Calculated properties

Task: estimate the G₀W₀@r2SCAN result for calciotantite (CaTa4O11) (on the r2SCAN structure).
Answer: theoretical smallest direct band-gap energy E_g,dir 5.57 eV
As measured, CaTa4O11 (P6322) has a band gap of 4.4 eV (powder).

Q: What does GGA-PBEsol give for AlPt2Ga (space group I4/mmm)?
A: The formation energy per atom is -0.7 eV per atom.

Q: What does HSE06 + SOC give for valence-band holes in MgB2C2 (space group Pnnm)?
A: The S at carrier concentration 1e+18 cm⁻³ and T = 900 K is 676 uV/K, the S at carrier concentration 1e+19 cm⁻³ and T = 900 K is 479 uV/K, the S at carrier concentration 1e+20 cm⁻³ and T = 900 K is 289 uV/K and the S at carrier concentration 1e+21 cm⁻³ and T = 900 K is 150 uV/K.

Q: What does r²SCAN give for CdIn2SnP4 (space group I-4)?
A: The bulk modulus K is 67 GPa.